Simulation summary

compound & symmetry & expt. & functional & remark & result \\
\hline
Ca$_{2}$Ag$_{3}$TaO$_{6}$ (calcium silver tantalum oxide) & C2/m & - & r2SCAN & - & r.m.s. amplitude of vibration of silver parallel to the a axis at 298 K 0.150 Å; b-axis RMS displacement of Ag at 298 K 0.148 Å; u$_{rms}$ of Ag along c at 298 K 0.086 Å; r.m.s. amplitude of vibration of calcium parallel to the a axis at 298 K 0.076 Å; b-axis RMS displacement of Ca at 298 K 0.076 Å; u$_{rms}$ of Ca along c at 298 K 0.117 Å \\
KTl$_{2}$SeF & P2$_{1}$/m & - & r2SCAN+rVV10 & - & electron effective mass along b 0.29 m_e; effective electron mass in the a direction 0.51 m_e; electron effective mass m$_{e}$* along the c direction 1.1 m_e \\
Ba$_{3}$Lu$_{2}$WO$_{9}$ (barium lutetium tungsten oxide) & P$\bar{3}$m1 & - & r2SCAN shifted to the HSE06 gap & - & lowest photon energy with direct absorption coefficient α$_{dir}$ ≥ 1 μm⁻¹ 3.99 eV; computed absorption onset relative to the band gap 0.15 eV; lowest photon energy with direct absorption coefficient α$_{dir}$ ≥ 10 μm⁻¹ 4.72 eV; direct contribution to the absorption coefficient at 589 nm 0.00 per μm; ideal solar cell efficiency for a 0.5 μm thick absorber with direct absorption only 0.0 % \\
samarium oxysulfide & P$\bar{3}$m1 & - & r2SCAN & - & electron–LO-phonon coupling constant α$_{e}$ 1.65; electron polaron binding energy 95 meV; electron effective mass including polaronic renormalisation 0.88 m_e; valence-band Fröhlich constant 2.39; polaron binding energy E$_{p}$ (holes) 140 meV; effective mass of the hole polaron 2.3 m_e \\
Td-tantalum iridium telluride & - & - & r2SCAN+D4 & - & magnetization M 0.00 Bohr magnetons per atom \\
I-Cu2WS4 & I-42m & - & SG4 & doubtful: it includes the strain energy of another functional's geometry & formation enthalpy -0.39 eV/atom \\
K$_{2}$AgIn$_{3}$F$_{12}$ (potassium silver indium fluoride) & R$\bar{3}$m & - & HSE06 & - & computed lowest direct bandgap 4.41 eV; computed band gap in the presence of spin-orbit coupling 4.25 eV; computed smallest direct gap including spin–orbit coupling (SOC) 4.25 eV \\
Ti$_{4}$ZnSiN$_{2}$ & P$\bar{6}$m2 & - & r2SCAN & - & unscreened plasma frequency 3.50 eV; root-mean-square Fermi velocity 3.32 ×10⁵ m/s; ρ$_{0λ}$ product 14.5 ×10⁻¹⁶ Ω m²; smallest principal plasma frequency 1.56 eV; ω$_{p}$,max 4.14 eV; resistivity–mean free path product along the best axis 10.7 ×10⁻¹⁶ Ω m² \\
beryllium diphosphide & C2/c & - & r2SCAN + SOC & The undoped crystal's own electrons and holes change the coefficient by 10 μV/K or more up to 10¹⁸ per cm³ at 900 K, and the second set's often at heavier doping and lower temperature too. Those values hang on the gap, and on giving electrons and holes the same relaxation time. r2SCAN usually makes a gap too narrow. HSE06 gives these bands a gap of 1.53 eV & intrinsic thermopower along the most conductive direction at 600 K -13 μV K⁻¹; intrinsic thermopower along the most conductive direction at 900 K 38 μV K⁻¹; Seebeck coefficient S of the undoped material at 600 K along the axis of second-highest conductivity 111 μV K⁻¹; Seebeck coefficient S of the undoped material at 900 K along the axis of second-highest conductivity 83 μV K⁻¹; intrinsic Seebeck coefficient along the least conductive principal axis at 600 K 68 μV K⁻¹; intrinsic Seebeck coefficient along the least conductive principal axis at 900 K 10 μV K⁻¹ \\
W6MoSn & Pm-3 & - & PBEsol & - & lowest q = 0 optical phonon frequency ν$_{opt}$ (minus sign if imaginary) 88.05 1/cm; electron-phonon coupling constant λ 0.529; electronic mean free path at T = 300 K 4.264 nm \\
manganese tungstate & I$\bar{4}$m2 & MnWO4 (wolframite, monoclinic P2/c): ordered moment = 4.5 μB (for Mn, 9 K, neutron diffraction) & HSE06 & - & maximum magnitude of the atomic-sphere moment μ(Mn) 4.16 Bohr magnetons \\
P63/mmc C(0001) on I41md TaAs(001) & - & - & r2SCAN+rVV10 & - & shortest film–substrate distance 2.28 Å; contact potential difference -0.17 eV \\
Ag6SeSF2 & P1 & - & r2SCAN + SOC & The undoped crystal's own electrons and holes change the coefficient by 10 μV/K or more up to 10¹⁸ per cm³ at 600 K and up to 10¹⁹ at 900 K, and the second set's often at heavier doping and lower temperature too. Those values, of which some even have their sign reversed, hang on the gap, and on giving electrons and holes the same relaxation time. r2SCAN usually makes a gap too narrow. HSE06 gives these bands a gap of 1.28 eV & conductivity-to-relaxation-time ratio (undoped, most conductive direction, 600 K) 0.0080 ×10¹⁸ per Ω m s; conductivity-to-relaxation-time ratio (undoped, most conductive direction, 900 K) 0.14 ×10¹⁸ per Ω m s; σ/τ (no doping, second principal direction, T = 600 K) 0.0061 ×10¹⁸ per Ω m s; σ/τ (no doping, second principal direction, T = 900 K) 0.11 ×10¹⁸ per Ω m s; lowest principal conductivity over scattering time at 600 K without doping 0.0024 ×10¹⁸ per Ω m s; lowest principal conductivity over scattering time at 900 K without doping 0.043 ×10¹⁸ per Ω m s \\
Ba$_{5}$Ga$_{5}$Ge (barium gallium germanide) & P$\bar{6}$m2 & - & r2SCAN & - & d$_{NN}$(Ga–Ga) 2.63 Å; shortest Ba–Ga bond length 3.46 Å; shortest Ba–Ge bond length 3.46 Å \\
Na2BeB2O5 & C2/c & - & r2SCAN & - & one-dimensional rms displacement of Na atoms at 0 K 0.065 Å; one-dimensional rms displacement of Be atoms at 0 K 0.060 Å; one-dimensional rms displacement of B atoms at 0 K 0.054 Å; one-dimensional rms displacement of O atoms at 0 K 0.060 Å \\
Ag$_{2}$HfI$_{6}$ (silver hafnium iodide) & R$\bar{3}$ & - & rVV10 & - & B$_{0}$ 21 GPa \\